{"formula": "Ba9In4H", "sg": "I4/m, No. 87", "xc": "DFT (r2SCAN)", "μ_0M_s [T]": 0.008, "spin polarisation at the Fermi level [%]": -6}
{"formula": "LaAu2Zn3", "sg": "P6/mmm, No. 191", "xc": "DFT (r2SCAN)", "number of 3d electrons per zinc atom in filled states": 10, "occupied Zn 3d band center relative to the Fermi level [eV]": -7.51}
{"formula": "Ba3La7Cr7Ti3O30", "sg": "P1, No. 1", "xc": "r²SCAN+U", "remark": "the magnetic order is undecided", "magnetization M [μB/atom]": 0.06}
{"formula": "Na5LuMo4O16", "sg": "I41/a, No. 88", "xc": "DFT (r2SCAN)", "second-order elastic constant C11 [GPa]": 97.1, "second-order elastic constant C12 [GPa]": 35.8, "second-order elastic constant C13 [GPa]": 42.0, "second-order elastic constant C33 [GPa]": 86.4, "second-order elastic constant C44 [GPa]": 24.7, "second-order elastic constant C66 [GPa]": 23.1}
{"formula": "Sr3CuAg2As3", "sg": "R32, No. 155", "case": "at 2 GPa", "xc": "r²SCAN+D4", "N(E) within ~0.2 eV of EF [states/eV per atom]": 0.131}
{"formula": "Li2CN2", "sg": "I4/mmm", "case": "Mg on Li's site, in the growth that favours it most", "xc": "r²SCAN with HSE06 band edges", "remark": "further charges may be stable", "defect formation energy E^f for a mid-gap Fermi level [eV]": 0.45}
{"formula": "MnCuZn2", "sg": "Fm-3m, No. 225", "xc": "DFT (r2SCAN)", "slope of ln(magnetic moment) vs. ln(volume)": 0.48, "B [GPa]": 114}
{"formula": "Sc2BiO", "sg": "P4/nmm", "xc": "r²SCAN, for the best-conducting or the mean polarisation", "remark": "above a zero of ε1 at 0.69 eV that is too damped to count", "lowest plasmon energy (best-conducting or mean polarization) [eV]": 13.47}
{"formula": "AuCuIn2Te4", "sg": "I-42m, No. 121", "case": "on the lattice of AgCuIn2Te4", "xc": "DFT-PBEsol", "lowest q = 0 optical phonon frequency ν_opt (minus sign if imaginary) [cm-1]": 31.62}
{"formula": "La(OH)2F", "sg": "P21/m", "xc": "DFT (r2SCAN)", "VB1–VB2 splitting [eV]": 0.10}
{"formula": "Ba2Cu2O5", "sg": "Pna21, No. 33", "case": "at 300 K", "xc": "DFT (r2SCAN)", "lattice component of thermal conductivity (κl) [W/(m K)]": 2.4, "lattice thermal conductivity without isotope scattering [W/(m K)]": 2.4, "lattice thermal conductivity κL for 100 nm grains [W/(m K)]": 1.7, "thermal diffusivity α (lattice only) [mm²/s]": 1.2, "ρc_v [MJ/(m³ K)]": 1.98, "specific-heat-weighted anharmonic phonon linewidth in percent of frequency": 2.2}
{"formula": "Sc2MnNi3", "sg": "Cmmm, No. 65", "case": "+0.8% uniaxial strain along [001]", "xc": "MACE-MPA-0 (machine-learned potential)", "strain energy per atom [meV per atom]": 0.243, "uniaxial stress (tension positive) [GPa]": 0.672}
{"formula": "V2MoAl", "sg": "P4/mmm, No. 123", "xc": "DFT (r2SCAN)", "Drude plasma frequency [eV]": 2.73, "square root of the mean-square Fermi velocity [×10⁵ m/s]": 2.61, "electrical resistivity times electron MFP [×10⁻¹⁶ Ω m²]": 18.2, "lowest free-carrier plasma energy [eV]": 1.59, "max. plasma freq. [eV]": 3.14, "resistivity × MFP along the best axis [×10⁻¹⁶ Ω m²]": 14.1}
{"formula": "Ag3P11", "sg": "Cm, No. 8", "xc": "DFT (r2SCAN)", "second-order elastic constant C11 [GPa]": 158, "second-order elastic constant C12 [GPa]": 22.2, "second-order elastic constant C13 [GPa]": 34.2, "second-order elastic constant C22 [GPa]": 106, "second-order elastic constant C23 [GPa]": 39.1, "second-order elastic constant C33 [GPa]": 85.4}
{"formula": "FePd2Se2", "sg": "Ibam, No. 72", "case": "-2.4% uniaxial strain along [010], other dimensions held", "xc": "DFT (r2SCAN)", "N(E) within ~0.2 eV of EF [states/eV per atom]": 0.568, "spin polarization near the Fermi level [%]": -1.35, "largest single-site spin moment (m_max) [μ_B]": 2.740}
{"formula": "Th3P4", "sg": "I-43d", "case": "holes", "xc": "r²SCAN+SOC", "remark": "The undoped crystal's own electrons and holes change the coefficient by 10 μV/K or more up to 10¹⁹ per cm³ at 600 K and up to 10²⁰ at 900 K, and the second set's often at heavier doping and lower temperature too. Those values, of which some even have their sign reversed, hang on the gap, and on giving electrons and holes the same relaxation time. r2SCAN usually makes a gap too narrow. HSE06 gives these bands a gap of 0.55 eV", "Seebeck coefficient at 300 K and a carrier concentration of 1e+18 cm⁻³ [uV/K]": 602, "Seebeck coefficient at 300 K and a carrier concentration of 1e+19 cm⁻³ [uV/K]": 405, "Seebeck coefficient at 300 K and a carrier concentration of 1e+20 cm⁻³ [uV/K]": 220, "Seebeck coefficient at 300 K and a carrier concentration of 1e+21 cm⁻³ [uV/K]": 84}
{"formula": "Sr3Fe2RuO9", "sg": "P-3m1, No. 164", "case": "(01-12)-oriented surface, top layer a half-occupied layer of O, then SrFeO, 2 O and SrFeO", "xc": "DFT (r2SCAN)", "workfunction [eV]": 4.62}
{"formula": "Ag2ZnSiSe2S2", "sg": "C2, No. 5", "xc": "DFT (r2SCAN)", "average distance from Se to its 4 nearest neighbors [Å]": 2.514, "average distance from S to its 4 nearest neighbors [Å]": 2.406}
{"formula": "CsFePuCl6", "sg": "C2, No. 5", "xc": "r²SCAN+U", "μ_0M_s [T]": 0.037}
{"formula": "C10H8BrNO3", "sg": "P21, No. 4", "observed": "volume = 10.64 Å³/atom (100 K, diffraction)", "xc": "r²SCAN+rVV10", "cell volume per atom [Å^3/atom]": 10.3}
{"formula": "La2Ni", "sg": "P-62m", "xc": "DFT (r2SCAN)", "interband part of Im ε(ω) at a photon energy of 0.5 eV": 74, "interband part of Im ε(ω) at a photon energy of 0.75 eV": 45, "interband part of Im ε(ω) at a photon energy of 1 eV": 40, "interband part of Im ε(ω) at a photon energy of 1.25 eV": 35, "interband part of Im ε(ω) at a photon energy of 1.5 eV": 27, "interband part of Im ε(ω) at a photon energy of 2 eV": 23}
{"formula": "Fe2P-type Pd2Si", "observed": "formation enthalpy = -240 kJ/mol (298 K)", "xc": "AM05", "enthalpy of formation [eV/atom]": -0.79}
{"formula": "SrLa3Zn4", "sg": "P4/mmm", "xc": "DFT (r2SCAN)", "μ_0M_s [T]": 0.015, "spin polarisation at the Fermi level [%]": -3}
{"formula": "Pd4Cu3Ga2", "sg": "P-3m1, No. 164", "xc": "DFT (r2SCAN)", "magnetization M [μB/atom]": 0.00}
{"formula": "Ta4Rh5Ir", "sg": "P-1, No. 2", "xc": "DFT (r2SCAN)", "interband part of Im ε(ω) at a photon energy of 0.5 eV": 87, "interband part of Im ε(ω) at a photon energy of 0.75 eV": 59, "interband part of Im ε(ω) at a photon energy of 1 eV": 43, "interband part of Im ε(ω) at a photon energy of 1.25 eV": 36, "interband part of Im ε(ω) at a photon energy of 1.5 eV": 34, "interband part of Im ε(ω) at a photon energy of 2 eV": 29}
{"formula": "Al4AsS3", "sg": "I4/mmm", "case": "+1.2% uniaxial strain along [001]", "xc": "CHGNet 0.3.0 (machine-learned potential)", "strain energy per atom [meV per atom]": 0.958, "uniaxial stress (tension positive) [GPa]": 1.452}
{"formula": "CaSc2O4", "sg": "Cmcm", "case": "interstitial H", "xc": "hybrid DFT (HSE06)", "ε(−/+) − Ev [eV]": 4.27, "Ec − ε(−/+) [eV]": 0.22}
{"formula": "HgZn3Te4", "sg": "Pmn21, No. 31", "case": "at 300 K", "xc": "r²SCAN+rVV10", "median MFP of heat-carrying phonons [nm]": 71, "thermal-conductivity-weighted median phonon group velocity [km/s]": 1.6, "median lifetime of the phonons responsible for heat conduction [ps]": 50}
{"formula": "C(110) [Fd-3m] on top of Rh2S3(010) [Pbcn]", "xc": "r²SCAN+rVV10", "shortest interatomic distance across the interface [Å]": 1.78}
{"formula": "PdCuAl3", "sg": "P3m1, No. 156", "xc": "DFT (r2SCAN)", "Vzz at the Pd nucleus [×10²¹ V/m²]": 0.82, "EFG asymmetry (Pd)": 0.00, "unsigned quadrupole coupling constant (QCC) of Pd [MHz]": 13.1, "highest ν_NQR(Pd) [MHz]": 3.94, "Vzz at the Cu nucleus [×10²¹ V/m²]": -0.42, "EFG asymmetry (Cu)": 0.00}
{"formula": "Cd2SeS", "sg": "I-42d, No. 122", "case": "hole-type charge carriers", "xc": "HSE06+SOC", "Seebeck coefficient at 300 K and a carrier concentration of 1e+18 cm⁻³ [uV/K]": 517, "Seebeck coefficient at 300 K and a carrier concentration of 1e+19 cm⁻³ [uV/K]": 323, "Seebeck coefficient at 300 K and a carrier concentration of 1e+20 cm⁻³ [uV/K]": 152, "Seebeck coefficient at 300 K and a carrier concentration of 1e+21 cm⁻³ [uV/K]": 58}
{"formula": "Zn3BeS4", "sg": "I-42m, No. 121", "xc": "a hybrid's calculation of manganese's light (HSE06 ΔSCF on r²SCAN+U's structure, scaled to measurement)", "Mn²⁺ emission energy [eV]": 2.048}